Simulation summary

compound, space group, system, functional, remark, result, experiment
Ge4Se3S, P-1, -, r²SCAN+rVV10, -, mean Bader basin volume (Ge) 19.5 Å³; mean Bader basin volume (Se) 27.1 Å³; mean Bader basin volume (S) 24.9 Å³, -
VPt2, I4/mmm, -, r2SCAN meta-GGA, -, formation energy -0.50 eV per atom, VPt2 (Immm): formation enthalpy -111.6 kJ/mol (direct synthesis calorimetry at 1473 K)
Zn4P6ON12, I-43m, lithium replacing zinc, r²SCAN with HSE06 band edges, -, transition level above valence band (0/-1) 0.89 eV; transition level below conduction band (0/-1) 3.75 eV, -
calcium zinc oxysulfide (CaZnOS), Cmc21, -, r2SCAN meta-GGA, -, elastic constant (C11) 145 GPa; elastic constant (C12) 62.7 GPa; elastic constant (C13) 34.3 GPa; elastic constant (C22) 123 GPa; elastic constant (C23) 45.8 GPa; elastic constant (C33) 145 GPa, -
Ni3InAs, Pbcm, -, r2SCAN meta-GGA, -, quadrupole coupling size (As) 68.3 MHz; highest NQR line (As) 34.6 MHz, -
orthorhombic perovskite ytterbium chromite, -, -, r²SCAN+U, -, energy above hull 0.0 meV/atom; density 8.48 g/cm³; formation energy with spin-orbit coupling -3.021 eV/atom, -
SrCaAuP, F-43m, -, HISS+SOC, -, calculated band gap 0.78 eV, -
In2Te2Se, I41md, electrons, r²SCAN + SOC, -, highest power factor over relaxation time (300 K) 12 ×10¹⁰ W/(m K² s); highest power factor over relaxation time (600 K) 27 ×10¹⁰ W/(m K² s); highest power factor over relaxation time (900 K) 36 ×10¹⁰ W/(m K² s), -
bismuth iron molybdate (Bi3FeMo2O12), C2/c, -, r²SCAN+U, -, log moment slope with log volume 0.02; hydrostatic bulk modulus 80.0 GPa, -
BYNO (Ba2YNbO6), C2/m, -, r2SCAN meta-GGA, -, mean Bader basin volume (Ba) 22.9 Å³; mean Bader basin volume (Y) 11.9 Å³; mean Bader basin volume (Nb) 8.8 Å³; mean Bader basin volume (O) 14.1 Å³, -
Rb4CaPu3O8, R-3m, -, r²SCAN+U, -, plasma frequency 0.68 eV; rms Fermi velocity 1.04 ×10⁵ m/s; resistivity times mean free path 117 ×10⁻¹⁶ Ω m²; lowest plasma frequency 0.15 eV; highest plasma frequency 0.83 eV; resistivity times mean free path along best axis 79.7 ×10⁻¹⁶ Ω m², -
ordered W0.5Mo0.5, P4/nmm, -, r2SCAN meta-GGA, -, interband ε2 (3 eV) 24; interband ε2 (5 eV) 26, -
CaDyScSe4, P2/m, -, r2SCAN meta-GGA, -, bulk modulus 48 GPa, -
YZnPO, R-3m, "neutral Zn vacancy, Zn-rich", r2SCAN meta-GGA, -, formation energy 1.70 eV, -
MgLa2CoC, P4/mmm, P = 8 GPa, DFT-LDA, -, volume 18.9 Å³ per atom, -
La2Pd4InSn, P-3m1, -, r2SCAN meta-GGA, -, states at Fermi level with spin-orbit coupling 0.52 per eV per atom, -
Pd2Pt2Al, C2/m, -, DFT (PBEsol), -, lowest optical phonon at the zone centre (negative if imaginary) 96.61 cm⁻¹, -
Na2NiCrF7, Imma, "biaxial ε∥ = -1%, (001) plane", DFT (PBEsol), -, volume 12.1 Å³ per atom, unstrained Na2NiCrF7 (Imma): volume 12.37 Å³/atom (diffraction)
Cr2MnFeN, P4/mmm, -, r2SCAN meta-GGA, -, field gradient Vzz (Cr) -4.77 ×10²¹ V/m²; field gradient's asymmetry (Cr) 0.90; quadrupole coupling size (Cr) 17.3 MHz; highest NQR line (Cr) 9.74 MHz; field gradient Vzz (Mn) 1.05 ×10²¹ V/m²; field gradient's asymmetry (Mn) 0.00, -
La2Ir2Te, P63/mmc, -, r²SCAN+rVV10, -, mean Bader charge (La) 1.65 e; mean Bader charge (Ir) -1.03 e; mean Bader charge (Te) -1.26 e, -
K2LiTlSb2, Ibam, -, r²SCAN+rVV10, -, quadrupole coupling size (Li) 0.059 MHz; highest NQR line (Li) 0.031 MHz; field gradient Vzz (Tl) 8.37 ×10²¹ V/m²; field gradient's asymmetry (Tl) 0.02; field gradient Vzz (Sb) -28.8 ×10²¹ V/m²; field gradient's asymmetry (Sb) 0.21, -
Rh2PdAuNi4Ge4, I4mm, "biaxial ε∥ = +0.8%, (001) plane", r²SCAN+SOC, -, "density of states within about 0.4 eV of the Fermi level 0.317 states/eV per atom; energy relative to the unstrained cell 1.357 meV/atom; mean in-plane stress, positive in tension 1.987 GPa", -
TiAl2, P6/mmm, -, HSE06 hybrid DFT, without LO-TO splitting, highest zone-center phonon 419 cm⁻¹, -
barium zirconate (BaZrO3), R-3c, zirconium self-interstitial, HSE06 hybrid DFT, -, transition level above valence band (+4/+3) 3.56 eV; transition level below conduction band (+4/+3) 1.15 eV; transition level above valence band (+3/+1) 3.98 eV; transition level below conduction band (+3/+1) 0.72 eV; transition level above valence band (+1/0) 4.14 eV; transition level below conduction band (+1/0) 0.56 eV, -